Q: What does r2SCAN meta-GGA give for KLi2RhF6 in C2/c?
A: The E_f is -2.61 eV per atom.

Task: estimate the r²SCAN+rVV10 result for Rb2KInCl6 in P2_1/c.
Answer: E_f -2.02 eV per atom

Q: What does r2SCAN meta-GGA give for CsCdInF6 in Imma?
A: The E_f is -2.77 eV per atom.

Task: estimate the DFT (PBEsol) result for Y2CuAgC in P4/mmm.
Answer: E_f -0.23 eV per atom

Q: What does r2SCAN meta-GGA give for Sc2MgTiN in P4/mmm?
A: The E_f is -0.83 eV per atom.

Q: What does r2SCAN meta-GGA give for HfNbAl in Imma?
A: The E_f is -0.30 eV per atom.

Q: What does HSE06 hybrid DFT give for Mg2CdHgSe4 in I-42m?
A: The E_f is -0.97 eV per atom.

Q: What does PET-OMat-S (machine-learned potential) give for GaSb in R-3m?
A: The E_f is -0.07 eV per atom.
In the lab, GaSb (F-43m) shows a formation enthalpy of -41.9 kJ/mol.

Task: estimate the r2SCAN meta-GGA result for Ba2Pd3As5 in Ibam.
Answer: E_f -0.74 eV per atom

Task: estimate the r2SCAN meta-GGA result for WIr2 in Cmcm.
Answer: E_f -0.34 eV per atom

Q: What does r2SCAN meta-GGA give for Au2Zn2Sn in I4/mmm?
A: The E_f is -0.13 eV per atom.

Q: What does r2SCAN meta-GGA give for Li2Cu3Ge in R-3m?
A: The E_f is -0.17 eV per atom.

Q: What does r²SCAN+SOC give for Pt2Cu in Cmcm?
A: The E_f is -0.11 eV per atom.

Task: estimate the OFR2 result for SrGe4Se5 in Immm (remark: doubtful: it includes the strain energy of another functional's geometry).
Answer: E_f -0.53 eV per atom

Task: estimate the MACE-MPA-0 (machine-learned potential) result for MgCu2SnTeSe3 in Cm.
Answer: E_f -0.47 eV per atom

Task: estimate the r2SCAN meta-GGA result for LiMgPdSn-type MnFeCoSi.
Answer: E_f -0.31 eV per atom